pyroxene-type GaBiO₃ was studied in DFT (PBEsol), where its volume per atom equals 13.8 Å³ per atom.
Sc2Mg3Zr (P4/mmm) was studied in DFT (r2SCAN), where its volume per atom equals 22.8 Å³ per atom.
rhombohedral Sn₄CuPd₂ (No. 166) (under 4 GPa) was studied in PET-OMAD-S (machine-learned potential), where its volume per atom equals 19.6 Å³ per atom.
Ca3Sn2Cu2As4 (P-3m1) was studied in DFT (r2SCAN), where its volume per atom equals 23.7 Å³ per atom.
Within r²SCAN+rVV10, rhombohedral TaHS₂ (No. 160) is found to have a volume per atom of 15.2 Å³ per atom.
tetragonal CdMgSe₂ (No. 115) was studied in r²SCAN+rVV10, where its volume per atom equals 27.2 Å³ per atom.
Within DFT (r2SCAN), Ti6TaMo2 (C2/m) is found to have a volume per atom of 16.8 Å³ per atom.
Within optB86b-vdW, rhombohedral AuIrBa₃ (No. 146) is found to have a volume per atom of 33.3 Å³ per atom.
Within r²SCAN+rVV10, monoclinic InSiTe₃ (No. 12) is found to have a volume per atom of 31.7 Å³ per atom.
trigonal Hf₄Se₇Te (No. 156) ((0001) biaxial strain, ε = -4.5%) was studied in rVV10, where its volume per atom equals 24.7 Å³ per atom.
Within DFT (r2SCAN), orthorhombic Ni₄Fe₂H (No. 65) is found to have a volume per atom of 9.7 Å³ per atom.
SiC (P21/m) (at 2.5 GPa) was studied in PET-OMat-S (machine-learned potential), where its volume per atom equals 10.5 Å³ per atom. Measurements on SiC (51-layer polytype, R3m) at ambient pressure find a volume of 10.34 Å³/atom (diffraction).